DFT results

DFT (LDA) predicts that monoclinic magnesium metagermanate (MgGeO3) (space group P21/m) (remark: without LO-TO splitting) has a highest phonon wavenumber at q = 0 (without LO–TO splitting) of 868 cm^-1. When MgGeO3 (R-3) is measured, the highest zone-centre phonon is 722 cm⁻¹ (powder, Raman and infrared spectroscopy). DFT-PBEsol gives orthorhombic KNaTa2O6 (space group Amm2) (remark: without LO-TO splitting) a highest phonon wavenumber at q = 0 (without LO–TO splitting) of 875 cm^-1. DFT (r2SCAN) gives Cs2SnSe3 (space group Cmcm) (remark: without LO-TO splitting) a highest phonon wavenumber at q = 0 (without LO–TO splitting) of 247 cm^-1. hybrid DFT (HSE06) gives trigonal V2TiSiC4 (space group P3m1) (+0.75% axial strain in the [0001] direction) (remark: without LO-TO splitting) a highest phonon wavenumber at q = 0 (without LO–TO splitting) of 764 cm^-1. DFT-PBEsol gives tetragonal TaIr4Al5 (space group P4/mmm) (remark: without LO-TO splitting) a highest phonon wavenumber at q = 0 (without LO–TO splitting) of 444 cm^-1. GFN1-xTB (tight binding) gives rhombohedral Pb5Se4Te (space group R-3m) ((0001) in-plane biaxial strain of -2%) (remark: without LO-TO splitting) a highest phonon wavenumber at q = 0 (without LO–TO splitting) of 195 cm^-1. MACE-MPA-0 (machine-learned potential) gives hexagonal ScZrNi4Ga2 (space group P-6m2) (remark: without LO-TO splitting) a highest phonon wavenumber at q = 0 (without LO–TO splitting) of 238 cm^-1. SOGGA predicts that tetragonal Pb4SbAsBr2 (space group I-4m2) (remark: without LO-TO splitting) has a highest phonon wavenumber at q = 0 (without LO–TO splitting) of 175 cm^-1. r²SCAN+rVV10 gives cubic Mg3CdTe4 (space group P-43m) (remark: without LO-TO splitting) a highest phonon wavenumber at q = 0 (without LO–TO splitting) of 273 cm^-1. DFT (LDA) gives TiCu2Al (space group Fm-3m) (+0.8% biaxial strain in the (001) plane) (remark: without LO-TO splitting) a highest phonon wavenumber at q = 0 (without LO–TO splitting) of 303 cm^-1. hybrid DFT (HSE06) predicts that cubic MgPtCuSn (space group F-43m) (remark: without LO-TO splitting) has a highest phonon wavenumber at q = 0 (without LO–TO splitting) of 248 cm^-1. DFT (LDA) gives Cu3Ga (space group Fm-3m) (remark: without LO-TO splitting) a highest phonon wavenumber at q = 0 (without LO–TO splitting) of 226 cm^-1. DFT (r2SCAN) gives rhombohedral Bi6O8S (space group R-3) (remark: without LO-TO splitting) a highest phonon wavenumber at q = 0 (without LO–TO splitting) of 626 cm^-1. SevenNet-l3i5 (machine-learned potential) gives PrIrPt (space group Imma) (remark: without LO-TO splitting) a highest phonon wavenumber at q = 0 (without LO–TO splitting) of 189 cm^-1. DFT (r2SCAN) gives tetragonal Hf2Pt3 (space group I4/mmm) (remark: has imaginary modes; without LO-TO splitting) a highest phonon wavenumber at q = 0 (without LO–TO splitting) of 171 cm^-1. DFT-PBEsol gives Fr2Ga2As2O (space group C2/m) (remark: without LO-TO splitting) a highest phonon wavenumber at q = 0 (without LO–TO splitting) of 614 cm^-1. DFT-PBEsol predicts that rhombohedral Ni4Ag (space group R-3m) (remark: without LO-TO splitting) has a highest phonon wavenumber at q = 0 (without LO–TO splitting) of 295 cm^-1. DFT (r2SCAN) gives monoclinic ZnSeO4·H2O (space group C2/c) (remark: without LO-TO splitting) a highest phonon wavenumber at q = 0 (without LO–TO splitting) of 3294 cm^-1. GFN1-xTB (tight binding) predicts that rhombohedral WSSe (space group R3m) ((0001) in-plane biaxial strain of +1.5%) (remark: doubtful: it relaxed to a cell whose proportions differ from the given one's by over 8%; without LO-TO splitting) has a highest phonon wavenumber at q = 0 (without LO–TO splitting) of 411 cm^-1. When WSSe (Janus 2H-type monolayer, P3m1) is measured, the highest zone-centre phonon is 420 cm⁻¹ (monolayer, 298 K, Raman). DFT-PBEsol gives tetragonal Mg2AuAlTe4 (space group I-42m) (remark: without LO-TO splitting) a highest phonon wavenumber at q = 0 (without LO–TO splitting) of 302 cm^-1. hybrid DFT (HSE06) predicts that ZrNb2C2 (space group Immm) (remark: without LO-TO splitting) has a highest phonon wavenumber at q = 0 (without LO–TO splitting) of 631 cm^-1. r²SCAN+D3(BJ) gives rhombohedral HfSeH2 (space group R-3m) (under biaxial strain of -3% in the (0001) plane, other dimensions fixed) (remark: without LO-TO splitting) a highest phonon wavenumber at q = 0 (without LO–TO splitting) of 1510 cm^-1. MACE-MPA-0 (machine-learned potential) gives trigonal PtCoCu2Al6 (space group P3m1) (remark: without LO-TO splitting) a highest phonon wavenumber at q = 0 (without LO–TO splitting) of 358 cm^-1. DFT-PBEsol predicts that orthorhombic MnIrRhSn (space group Pmmm) (keeping the MnCoIrSn lattice) (remark: without LO-TO splitting) has a highest phonon wavenumber at q = 0 (without LO–TO splitting) of 264 cm^-1.